Os1 Ru3 Si4 in Im3̄m, No. 229 was studied in PET-OMAD-S (machine-learned potential), where its shear modulus (Hill average) equals 117.7 GPa, its Young's modulus (Hill average) equals 306.3 GPa, its highest zone-centre vibration of the computed cell equals 317.7 cm⁻¹, its energy of mixing from OsSi and RuSi in the Pm-3m structure equals 2.227 meV/atom, its Poisson's ratio (Hill average) equals 0.302 and its longitudinal speed of sound in a polycrystal equals 6.393 km/s.

rock-salt lead(II) selenide was studied in GGA-PBEsol, where its shear modulus (Hill average) equals 29.43 GPa, its Young's modulus (Hill average) equals 74.66 GPa, its elastic constant C11 equals 135.3 GPa, its elastic constant C12 equals 12.95 GPa, its elastic constant C44 equals 17.16 GPa and its Poisson's ratio (Hill average) equals 0.268. When it is measured, the shear modulus is 25.3 GPa (300 K, from measured sound speeds, ultrasonic pulse-echo), the Young's modulus is 65.2 GPa (300 K, from measured sound speeds, ultrasonic pulse-echo), the C11 is 124 GPa (300 K), the C12 is 19.3 GPa (300 K), the C44 is 16 GPa (cubic) and the Poisson's ratio is 0.29 (rock salt, ultrasonic sound velocity).

Within GGA-PBEsol, Ba2 S1 Se1 in P4/mmm, No. 123 is found to have a shear modulus (Hill average) of 24.33 GPa, a Young's modulus (Hill average) of 61.46 GPa, a highest zone-centre vibration of the computed cell of 149.2 cm⁻¹, an energy of mixing from BaS and BaSe in the Fm-3m structure of 12.37 meV/atom, a Poisson's ratio (Hill average) of 0.263 and a longitudinal speed of sound in a polycrystal of 3.986 km/s.

Within PET-OMAD-S (machine-learned potential), Mo1 W3 in Fm3̄m, No. 225 is found to have a shear modulus (Hill average) of 112.8 GPa, a Young's modulus (Hill average) of 299.2 GPa, a highest zone-centre vibration of the computed cell of 212.2 cm⁻¹, an energy of mixing from Mo and W in the Im-3m structure of -2.333 meV/atom, a Poisson's ratio (Hill average) of 0.326 and a longitudinal speed of sound in a polycrystal of 5.040 km/s.

Within PET-MAD-S 1.6 (machine-learned potential), C1 Nb1 Ru1 V1 in P6̄m2, No. 187 is found to have a shear modulus (Hill average) of 72.27 GPa, a Young's modulus (Hill average) of 196.5 GPa, an elastic constant C11 of 382.1 GPa, an elastic constant C12 of 126.0 GPa, an elastic constant C13 of 168.2 GPa and an elastic constant C33 of 418.2 GPa.

Within PET-OMat-S (machine-learned potential), L12 LuAl₃ is found to have a shear modulus (Hill average) of 62.57 GPa, a Young's modulus (Hill average) of 148.5 GPa, an elastic constant C11 of 162.4 GPa, an elastic constant C12 of 37.35 GPa, an elastic constant C44 of 62.59 GPa and a Poisson's ratio (Hill average) of 0.187.

Within GGA-PBEsol, Pb1 Se1 Sn1 Te1 in R3m, No. 160 is found to have a shear modulus (Hill average) of 29.58 GPa, a Young's modulus (Hill average) of 74.12 GPa, an elastic constant C11 of 87.82 GPa, an elastic constant C12 of 23.76 GPa, an elastic constant C13 of 38.69 GPa and an elastic constant C33 of 71.60 GPa.

LuNi2 Laves phase in Fd-3m was studied in PET-OMAD-S (machine-learned potential), where its shear modulus (Hill average) equals 57.23 GPa, its Young's modulus (Hill average) equals 150.2 GPa, its elastic constant C11 equals 192.1 GPa, its elastic constant C12 equals 103.8 GPa, its elastic constant C44 equals 68.09 GPa and its Poisson's ratio (Hill average) equals 0.312.

TaNbN2 in P-6m2 was studied in r²SCAN, where its shear modulus (Hill average) equals 245.0 GPa, its Young's modulus (Hill average) equals 594.8 GPa, its elastic constant C11 equals 645.0 GPa, its elastic constant C12 equals 209.1 GPa, its elastic constant C13 equals 144.8 GPa and its elastic constant C33 equals 839.3 GPa.

C2 Hf1 Ta1 in P4/mmm, No. 123 (at the lattice parameters of TaNbC₂) was studied in PET-OMAD-S (machine-learned potential), where its shear modulus (Hill average) equals 189.1 GPa, its Young's modulus (Hill average) equals 476.8 GPa, its elastic constant C11 equals 571.5 GPa, its elastic constant C12 equals 301.0 GPa, its elastic constant C13 equals 125.2 GPa and its elastic constant C33 equals 746.2 GPa. In the lab, unstrained C2 Hf1 Ta1 (alloy, Fm-3m) shows a Young's modulus of 549 GPa (95.7% dense).

Within GGA-PBEsol, rock-salt potassium fluoride (at a pressure of 10 GPa) is found to have a shear modulus (Hill average) of 22.96 GPa, a Young's modulus (Hill average) of 62.85 GPa, an elastic constant C11 of 178.1 GPa, an elastic constant C12 of 30.43 GPa and an elastic constant C44 of 7.59 GPa. In experiments on KF (Fm-3m) at ambient pressure, the shear modulus is 16.4 GPa and the Young's modulus is 41 GPa. In experiments on KF (NaCl type, Fm-3m) at ambient pressure, the C11 is 65.6 GPa (single crystal, 298 K). In experiments on KF (rock salt, Fm-3m) at ambient pressure, the C12 is 14.9 GPa (single crystal). In experiments on KF (rocksalt, Fm-3m) at ambient pressure, the C44 is 12.5 GPa.

AlB2-type ZrB2 in P6/mmm was studied in PET-OMat-S (machine-learned potential), where its shear modulus (Hill average) equals 223.3 GPa, its Young's modulus (Hill average) equals 504.3 GPa, its elastic constant C11 equals 529.4 GPa, its elastic constant C12 equals 38.09 GPa, its elastic constant C13 equals 123.9 GPa and its elastic constant C33 equals 408.8 GPa. Experimentally, it has a shear modulus of 225 GPa (ceramic), a Young's modulus of 500 GPa (ceramic, 298 K, hot-pressed, transverse direction, some anisotropy, pulse-echo), a C11 of 568 GPa (hexagonal), a C12 of 56.9 GPa (single crystal, 300 K), a C13 of 120.5 GPa (single crystal, 300 K) and a C33 of 436 GPa (single crystal, 300 K, rectangular parallelepiped resonance).

O8 Ta1 V3 in Amm2, No. 38 was studied in MACE-MPA-0 (machine-learned potential), where its shear modulus (Hill average) equals 38.03 GPa, its Young's modulus (Hill average) equals 98.15 GPa, its Poisson's ratio (Hill average) equals 0.290, its longitudinal speed of sound in a polycrystal equals 5.146 km/s, its transverse speed of sound in a polycrystal equals 2.797 km/s and its elastic Debye temperature equals 393.6 K.

In4SbP3 in P-43m was studied in GGA-PBEsol, where its shear modulus (Hill average) equals 27.55 GPa, its Young's modulus (Hill average) equals 71.42 GPa, its highest zone-centre vibration of the computed cell equals 295.6 cm⁻¹, its energy of mixing from InP and InSb in the F-43m structure equals 41.39 meV/atom, its Poisson's ratio (Hill average) equals 0.296 and its Vickers hardness (empirical estimate) equals 4.159 GPa.

Li1 Zn3 in P6₃/mmc, No. 194 was studied in PET-OMAD-S (machine-learned potential), where its shear modulus (Hill average) equals 35.20 GPa, its Young's modulus (Hill average) equals 89.61 GPa, its elastic constant C11 equals 104.0 GPa, its elastic constant C12 equals 59.45 GPa, its elastic constant C13 equals 31.39 GPa and its elastic constant C33 equals 139.8 GPa.

tin antimonide in Fm3̄m, No. 225 (at the lattice parameters of SnAs) was studied in PET-OMat-S (machine-learned potential), where its shear modulus (Hill average) equals 33.71 GPa, its Young's modulus (Hill average) equals 92.58 GPa, its elastic constant C11 equals 266.3 GPa, its elastic constant C12 equals 49.50 GPa, its elastic constant C44 equals 11.13 GPa and its Poisson's ratio (Hill average) equals 0.373.